a vertical WSeTe/MgAl2Se4 heterostructure of monolayers was studied in r2SCAN+rVV10 with HSE06 band edges, where its CBO (WSeTe − MgAl2Se4) equals 0.100 eV.

Ir6InAl [P4/mmm] was studied in hybrid DFT (HSE06), where its density of states within about 0.2 eV of the Fermi energy equals 0.718 states/eV per atom.

monoclinic C6H14F4HfN2O2 [C2/c, no. 15] was studied in r2SCAN+rVV10, where its electron occupation of the 2p subshell per carbon atom equals 2.8, its occupied C 2p band center relative to the valence band maximum equals -4.51 eV, its electron occupation of the 2p subshell per oxygen atom equals 4.7, its occupied O 2p band center relative to the valence band maximum equals -3.34 eV, its electron occupation of the 2p subshell per fluorine atom equals 5.6 and its occupied F 2p band center relative to the valence band maximum equals -2.72 eV.

phase II CsNO3 was studied in optB88-vdW, where its mean atomic volume equals 17 A^3/atom. When it is measured, the volume is 18.00 Å³/atom (diffraction).

Within r2SCAN+rVV10, triclinic C14H15ClN2O [P-1, no. 2] is found to have a hole effective mass mh* at 18° to the [11−1] axis of 8.0 m0, a hole effective mass mh* at 18° to the [111] axis of 9.9 m0 and a hole effective mass mh* at 8° to the [1−10] axis of 19 m0.

Within DFT (PBEsol), Zn7Cu [Fmmm] (-3% biaxial strain in the (010) plane) (remark: doubtful: the k-mesh, or the interpolation on it, may be too coarse) is found to have a density of states within about 0.2 eV of the Fermi energy of 0.288 states/eV per atom.

The (100) surface plane of orthorhombic Al4Ge3Sb4SiO24 [Pmm2, no. 25] was studied in r2SCAN+rVV10, where its surface semilocal ionization energy equals 8.33 eV and its surface electron affinity at the semilocal level equals 5.36 eV.

tetragonal Sc2RhPt3Si4 [P-4m2, no. 115] was studied in DFT (r2SCAN), where its electron occupation of the 3d subshell per scandium atom equals 1.8, its centroid of the occupied Sc 3d PDOS (EF = 0) equals -2.25 eV, its electron occupation of the 4d subshell per rhodium atom equals 8.4, its centroid of the occupied Rh 4d PDOS (EF = 0) equals -3.46 eV, its electron occupation of the 5d subshell per platinum atom equals 8.9 and its centroid of the occupied Pt 5d PDOS (EF = 0) equals -4.94 eV.